Measured properties

- MnP2H9C2NO7 (Cc, 88 atoms per cell, diffraction): unit cell volume (measured) 773.3 Å³, or 8.79 Å³ per atom
- Zr5Sb3 (hexagonal Mn5Si3-type, P63/mcm, Z = 2, powder XRD Rietveld refinement): unit cell volume (measured) 352.7 Å³, or 22.04 Å³ per atom
- Mg2Sn (cubic antifluorite, Fm-3m, 12 atoms per cell, 300 K, powder X-ray diffraction): unit cell volume (measured) 309.6 Å³, or 25.80 Å³ per atom
- Cu5Se4Cl2O12 (P21/c, Z = 2, 293 K, diffraction): unit cell volume (measured) 684.7 Å³, or 14.88 Å³ per atom